Simulation summary

Within HSE06 + SOC, the interface of In0.125Al0.25Ga0.625Sb with In0.6875Al0.3125As0.625Sb0.375 grown on AlAs0.0625Sb0.9375(001) is found to have an electron barrier from the first layer into the second of -0.545 eV, a hole barrier from the first layer into the second of 0.350 eV, a theoretical first layer's gap of 0.804 eV and a theoretical second layer's gap of 0.609 eV.

monoclinic SrGeSe2 (space group No. 15) was studied in r2SCAN+rVV10, where its bulk modulus equals 36 GPa.

tetragonal Al2AgTa (space group No. 123) was studied in DFT-r2SCAN, where its mean Bader charge (Ta) equals -0.15 e, its mean Bader charge (Ag) equals -1.21 e and its mean Bader charge (Al) equals 0.68 e.

cubic SeF6 (space group No. 229) (under 6 GPa) was studied in vdW-DF, where its theoretical smallest direct gap equals 2.313 eV.

Within r2SCAN + SOC, electron transport in rhombohedral SrZr4As6O24 (space group No. 148) is found to have a Seebeck coefficient at 900 K (doping 1e+18 per cm³) of -772 μV/K, a Seebeck coefficient at 900 K (doping 1e+19 per cm³) of -573 μV/K, a Seebeck coefficient at 900 K (doping 1e+20 per cm³) of -375 μV/K and a Seebeck coefficient at 900 K (doping 1e+21 per cm³) of -179 μV/K.

PrAlO3 (01-12) (R-3c)/CaWO4 (001) (I41/a) was studied in r2SCAN+rVV10, where its shortest distance across equals 2.22 Å.

Within DFT-HSE06, monoclinic VMgSiO5 (space group No. 9) is found to have a theoretical least direct gap of 2.93 eV.

Within DFT-r2SCAN, monoclinic Cu2Pt2Ni3 (space group No. 12) is found to have an electrons per atom (filled shells, Ni 3d) of 8.8, a band centre from the Fermi level (filled shells, Ni 3d) of -1.88 eV, an electrons per atom (filled shells, Pt 5d) of 9.1, a band centre from the Fermi level (filled shells, Pt 5d) of -3.72 eV, an electrons per atom (filled shells, Cu 3d) of 9.7 and a band centre from the Fermi level (filled shells, Cu 3d) of -2.78 eV.

monoclinic RuMgO4F (space group No. 12) was studied in DFT-HSE06, where its energy of formation equals -1.46 eV/atom.

Experiment gives SrTe (Fm-3m) a smallest direct gap of 3.6 eV (optical spectroscopy). rock-salt SrTe was studied in GW (G0W0@r2SCAN), where its theoretical smallest direct gap equals 3.952 eV.

tetragonal SnZnNa2S4 (space group No. 121) was studied in DD-r2SCANH with spin-orbit coupling, where its excess of the least direct gap over the band gap by DD-r2SCANH equals 0.16 eV.

Within DFT-HSE06, GdAu3O6 (space group P-3) is found to have a theoretical least direct gap of 3.52 eV, a theoretical band gap with spin-orbit coupling of 3.27 eV, a density of 10.27 g/cm³ and an energy above competing phases of -13 meV/atom.

Within DFT (LDA), cubic Co7Ti (space group No. 225) (ε_biax = -2.25% in the (001) plane, all other strains zero) is found to have a density of states within about 0.2 eV of the Fermi level of 1.508 states/eV per atom, a spin polarisation near the Fermi level of 2.48 % and a largest spin moment on one atom of 1.106 μB.

Within DFT-r2SCAN, tetragonal CuBaLiAs2 (space group No. 119) is found to have a permittivity at 633 nm (ε1) of 9.1 and a permittivity at 633 nm (ε2) of 12.

monoclinic C5H8O4 (space group No. 15) was studied in DFT-HSE06, where its theoretical least direct gap equals 6.84 eV and its theoretical band gap with spin-orbit coupling equals 6.82 eV.

rhombohedral Ca3Sc2Se6O18 (space group No. 167) was studied in DFT-r2SCAN, where its nearest neighbours (Se–O) equals 1.67 Å, its nearest neighbours (Sc–O) equals 2.10 Å and its nearest neighbours (Ca–O) equals 2.43 Å.